Calculated properties

tetragonal Cs₂FeBrF₆ (I4/mmm), -1.2% uniaxial strain along [110] / HSE12 / largest spin moment on one atom 4.361 μB
CrPt3 (P63/mmc), spins up-up-down-down / AM05 / largest spin moment on one atom 2.385 μB / energy relative to the parallel start 19.21 meV per Cr atom; vs experimental value: CrPt3 (Pm-3m): ordered moment 2.88 μB (for Cr, polarized neutron diffraction)
hexagonal Na₆CrS₄ (P6₃mc) / r²SCAN / largest spin moment on one atom 3.565 μB
CaReF6 (R-3m) / r²SCAN / largest spin moment on one atom 1.754 μB